Magnesium has no positive electron affinity: its atomic anion is unbound.

Niobium's electron affinity is 89 kJ/mol.

Tables give the electron affinity of ruthenium as 101 kJ/mol.

What is the electron affinity of tantalum? It is 32 kJ/mol.